When Cs2F12Ga3Li in R-3m is calculated with r²SCAN, the field gradient Vzz (Cs) is 1.34 ×10²¹ V/m², the field gradient's asymmetry (Cs) is 0.00, the quadrupole coupling size (Cs) is 0.111 MHz, the highest NQR line (Cs) is 0.024 MHz, the field gradient Vzz (Li) is -0.007 ×10²¹ V/m² and the field gradient's asymmetry (Li) is 0.00.

When IrO8S2 in C2/m is calculated with r2SCAN+rVV10 (remark: has imaginary modes), the most imaginary phonon frequency is -382 cm-1.

We ran PBEsol on ordered Mg0.5Hg0.5S in P-4m2 (-1% uniaxial strain along [100]) (remark: without LO-TO splitting) and found that its highest zone-center phonon is 346 cm⁻¹.

When a Cu interstitial in CuLiO in I4/mmm is calculated with r2SCAN with HSE06 band edges, the transition level above valence band (+1/0) is 1.20 eV, the transition level below conduction band (+1/0) is 1.09 eV, the transition level above valence band (0/-1) is 1.84 eV and the transition level below conduction band (0/-1) is 0.46 eV.

When MgZr2Cu6 in P6/mmm is calculated with r²SCAN, the nearest neighbours (Cu–Cu) is 2.44 Å, the nearest neighbours (Mg–Cu) is 2.82 Å and the nearest neighbours (Zr–Zr) is 2.82 Å.

We ran r2SCAN+rVV10 on BaCu2SnTe4 in P3121 and found that its density is 5.81 g/cm³, its energy above competing phases is 37 meV/atom and its cohesive energy is 3.61 eV/atom.

We ran r2SCAN+U on Cu2Na2O6Te in C2/m and found that its electrons per atom (filled shells, Cu 3d) is 9.2, its band centre from the valence band top (filled shells, Cu 3d) is -3.17 eV, its electrons per atom (filled shells, Te 5s) is 0.7, its band centre from the valence band top (filled shells, Te 5s) is -9.49 eV, its electrons per atom (filled shells, Te 5p) is 1.3 and its band centre from the valence band top (filled shells, Te 5p) is -5.51 eV.

We ran r2SCAN+rVV10 on CuF20Sb2Xe4 in I-4 and found that its elastic constant (C11) is 20.8 GPa, its elastic constant (C12) is 13.5 GPa, its elastic constant (C13) is 11.3 GPa, its elastic constant (C33) is 46.6 GPa, its elastic constant (C44) is 7.4 GPa and its elastic constant (C66) is 13.6 GPa.

As measured, unstrained SiC (2H) has a band gap of 3.33 eV (low temperature). When carborundum in P3m1 (+3% uniaxial strain along [11-20]) is calculated with HISS, the calculated band gap is 2.8 eV.

We ran PET-OMat-S (machine-learned potential) on CuGaPd2 in P4/mmm (+0.8% biaxial strain in the (001) plane) (remark: without LO-TO splitting) and found that its highest zone-center phonon is 212 cm⁻¹.

We ran r²SCAN on As2Mn3SiTi3 in P-62m and found that its quadrupole coupling size (As) is 16.0 MHz and its highest NQR line (As) is 7.98 MHz.

We ran r2SCAN+D3(BJ) on ordered Ta0.5Nb0.5S2 in P-3m1 (+2% biaxial strain in the (0001) plane) and found that its strain normal to the (0001) plane is -0.610 %.

When a neutral Sn vacancy in Ba3SnN in P63/mmc (30-atom cell, from the pure elements) is calculated with PBEsol, the formation energy is 0.9 eV.

We ran r²SCAN on Fe6HoSn6 in Immm and found that its electrons per atom (filled shells, Sn 5p) is 2.9 and its band centre from the Fermi level (filled shells, Sn 5p) is -3.84 eV.

When Ca2CuF2O2 in I4/mmm is calculated with r²SCAN, the bulk modulus is 116 GPa.

When the La3Pd4 (10-11) surface in R-3 (outermost layer La, subsurface Pd and Pd and, on the other side, outermost layer La, subsurface Pd) is calculated with r²SCAN, the mean surface energy is 1.10 J/m² and the mean tensile surface stress averaged over directions is 1.0 N/m.

When Ag2MgSnS4 in P-42m is calculated with r²SCAN, the density is 4.24 g/cm³, the energy above competing phases is 22 meV/atom and the cohesive energy is 3.47 eV/atom.

We ran r2SCAN+rVV10 on CsGdCdTe3 in Cmcm and found that its rms displacement along one axis at 0 K (Cs) is 0.051 Å, its rms displacement along one axis at 0 K (Gd) is 0.039 Å, its rms displacement along one axis at 0 K (Cd) is 0.046 Å and its rms displacement along one axis at 0 K (Te) is 0.042 Å.

We ran r²SCAN on Fe6Mn3Ni14O40Si7 in Cm and found that its largest atomic moment is 3.92 μB, its magnetisation is 0.72 T and its lead of parallel spins over the best other order is -107 meV per magnetic atom.

We ran PBEsol on LaNiSc2 in P4/mmm and found that its volume is 22 Å³ per atom.

We ran r²SCAN on LuO6Sc3 in R3 and found that its density is 5.563 g/cm³, its mean distance to the nearest neighbour is 2.076 Å, its lattice constant a is 5.408 Å, its lattice constant c is 14.35 Å and its mean distance from the Lu site to its 3 nearest neighbours is 2.159 Å.

When LiY4S5 in I4/m is calculated with r²SCAN, the nearest neighbours (Li–S) is 2.69 Å and the nearest neighbours (Y–S) is 2.73 Å.

Measurements on Li2SnSe3 (Cc) find a volume of 25.08 Å³/atom (173 K, diffraction). We ran r2SCAN+rVV10 on Li2SnSe3 in Cc and found that its volume is 25 Å³ per atom.

When glassy (B2O3)0.344(Al2O3)0.256(SiO2)0.4 is calculated with r2SCAN+rVV10 (remark: a learned potential made the glass; the cells have voids), the longitudinal speed of sound is 5.43 km/s and the transverse speed of sound is 3.20 km/s.